Computed values

r²SCAN+rVV10 gives CsGaTe₂ in No. 15 a net magnetic moment of 0.00 μB per atom. Boltzmann equation in r²SCAN+rVV10 predicts that Ti2WS8 in Pm (temperature: 300) has a mean lattice thermal conductivity at 300 K by the Boltzmann equation in r2SCAN of 11.62 W/(m K), a lattice thermal conductivity in its worst direction at 300 K by the Boltzmann equation in r2SCAN of 0.64 W/(m K), a mean width of the phonons, as a share of their frequency, in r2SCAN with dispersion forces at 300 K of 2.5 % and a share of the lattice thermal conductivity that is tunnelling between modes at 300 K by the Boltzmann equation in r2SCAN of 3 %. r2SCAN gives Li₃Ca₄RhN₄ in No. 65 a volume of 15.7 Å³ per atom. r²SCAN predicts that GaN, doped with 10^15.5 cm⁻³ Mg, grown at 1380 °C with anion share 1 and 10^0 bar of hydrogen, annealed at 1100 °C (remark: hydrogen from H2 or its compound with the anion, whichever gives it the lower chemical potential) has a Fermi level at 300 K of 0.273 eV and an acceptor level of 0.218 eV. r2SCAN gives BaSn2Bi in Cmcm a formation energy of -0.47 eV per atom. r²SCAN+U predicts that Al₇CrO₁₀(OH)₄ in No. 4 has a volume of 7.7 Å³ per atom. r2SCAN predicts that CaMgV₂O₄ in No. 166 has a volume of 10.5 Å³ per atom. GW (G0W0 from PBEsol) predicts that wurtzite BeO in P63mc (-1.5% biaxial strain in the (0001) plane) has a calculated smallest direct gap of 10.64 eV. Experiment gives unstrained BeO (wurtzite, P63mc) a band gap of 10.6 eV. r²SCAN+rVV10, for the best-conducting or the mean polarisation gives NbPS in No. 71 an energy of the lowest plasmon for the best-conducting or the mean polarisation of 21.32 eV. r²SCAN+rVV10 gives CsAgPdBr6 in F-43m a density of 4.78 g/cm³, a cohesive energy of 2.60 eV/atom and a states at Fermi level of 0.35 per eV per atom. an independent-particle absorption spectrum (r²SCAN+rVV10, shifted to HSE06's gap) gives RaBeCl₄ in No. 88 (gap: HSE06, wavelength: 589, thickness: 500) a Abbe number of 50.4. r2SCAN gives Rb₂LiGaF₆ in No. 225 a volume of 13.6 Å³ per atom. As measured, Rb2LiGaF6 (R-3m) has a volume of 14.17 Å³/atom (diffraction).